DFT results

According to HSE06 hybrid DFT, MnGa2Cl4 (space group Pbam, orthorhombic) has a calculated band gap of 3.25 eV.

According to HSE06 hybrid DFT, CaLaCuSe3 (space group Cmcm, orthorhombic) has a calculated band gap of 1.89 eV.

Experimentally, unstrained SnS (alpha-SnS, orthorhombic Pnma) has a band gap of 1.05 eV. According to evGW@r²SCAN, β-SnS (space group Cmcm) (+1% biaxial strain in the (010) plane) has a calculated band gap of 1.04 eV.

At the HSE06 hybrid DFT level, MgMnP4O12 (space group C2/c, monoclinic) shows a calculated band gap of 5.82 eV.

At the DFT (PBEsol) level, Ru2CoCuAl2(110) (space group P4/mmm, tetragonal) (6.1 Å thick) shows a calculated band gap of 0.00 eV.

According to r2SCAN meta-GGA, RbZn4P2Bi (space group R-3m, rhombohedral) has a calculated band gap of 0.00 eV.

In experiments on BN (F-43m), the band gap is 6.4 eV (zincblende, 300 K, indirect). At the HSE06 hybrid DFT level, cubic BN shows a calculated band gap of 5.79 eV.

At the r2SCAN meta-GGA level, Ca3WN3(0001) (space group P63/m, hexagonal) (7.5 Å thick) (remark: doubtful) shows a calculated band gap of 0.00 eV.

At the HSE06 hybrid DFT level, Cs4U3NpS12 (space group Im-3m, cubic) shows a calculated band gap of 1.33 eV.

When Ca2Nb2O7 (phase not stated) is measured, the band gap is 4.3 eV (powder). According to r²SCANh, Ca2Nb2O7 (space group Cmcm, orthorhombic) has a calculated band gap of 3.55 eV.

According to HSE06 hybrid DFT, CaGeF (space group R-3m, rhombohedral) has a calculated band gap of 1.79 eV.

At the HSE06 hybrid DFT level, Ir4YBiO12 (space group C2/m, monoclinic) (remark: doubtful: the cell isn't fully relaxed) shows a calculated band gap of 0.00 eV.

According to HSE06 hybrid DFT, Mn2Se3 (space group P-3m1, trigonal) has a calculated band gap of 0.00 eV.

According to HSE06 hybrid DFT, RbHgF4 (space group C2/c) has a calculated band gap of 2.31 eV.

At the DFT (PBEsol) level, Ba2FeTaO6 (space group Fm-3m) (spins 120° spiral) (remark: doubtful: the gap is so narrow that the bands may be crossed or inverted) shows a calculated band gap of 0.07 eV.

According to HSE06 hybrid DFT, Sn3Ge2 (space group Cm, monoclinic) (+3.6% [100]/[010] shear strain) has a calculated band gap of 0.00 eV.

Experimentally, RuO2 (P42/mnm) has a band gap of 0 eV (a metal, no gap). According to HSE06 hybrid DFT, RuO2 (space group P21/c, monoclinic) has a calculated band gap of 0.93 eV.

According to evGW0, KSrSiTe3 (space group C2/m) has a calculated band gap of 3.72 eV.

At the HSE06 hybrid DFT level, ZnSbO2Cl (space group P21/m) shows a calculated band gap of 3.90 eV.

At the HSE06 hybrid DFT level, PtZnSn (space group F-43m) shows a calculated band gap of 0.00 eV.

According to SCAN, VP4 (space group C2/c) (+1.5% biaxial strain in the (100) plane) has a calculated band gap of 0.00 eV.

At the HSE06 hybrid DFT level, NiAg2In (space group I4/mmm, tetragonal) shows a calculated band gap of 0.00 eV.

At the HSE06 hybrid DFT level, V2Pd (space group Fd-3m, cubic) shows a calculated band gap of 0.00 eV.

At the r2SCAN meta-GGA level, LiMgZnBeScSe5 (space group Pm, monoclinic) shows a calculated band gap of 0.83 eV.

According to HSE06 hybrid DFT, GaAlBAs2P (space group P1, triclinic) has a calculated band gap of 1.29 eV.

At the HSE06 hybrid DFT level, Sr4BiSbTe (space group I212121) shows a calculated band gap of 1.83 eV.

Measurements on Y3Sc2Al3O12 (Ia-3d) find a band gap of 6.0 eV (garnet, 298 K). According to G0W0 from HSE06, Y3Sc2Al3O12 (space group Ia-3d, cubic) (r²SCAN-relaxed geometry) has a calculated band gap of 7.49 eV.

According to HSE06 hybrid DFT, YPSe2S2 (space group P-1, triclinic) has a calculated band gap of 2.28 eV.

According to LDA+SOC, KHgCl3 (space group Pm-3m, cubic) has a calculated band gap of 0.00 eV.

At the HSE06 hybrid DFT level, LaDyO3 (space group Pnma, orthorhombic) (remark: 4f levels left out) shows a calculated band gap of 6.30 eV.

At the r2SCAN meta-GGA level, SrMgO4 (space group C2, monoclinic) shows a calculated band gap of 3.38 eV.

At the DFT-LDA level, CuAgB2S2Se2 (space group C2, monoclinic) shows a calculated band gap of 1.56 eV.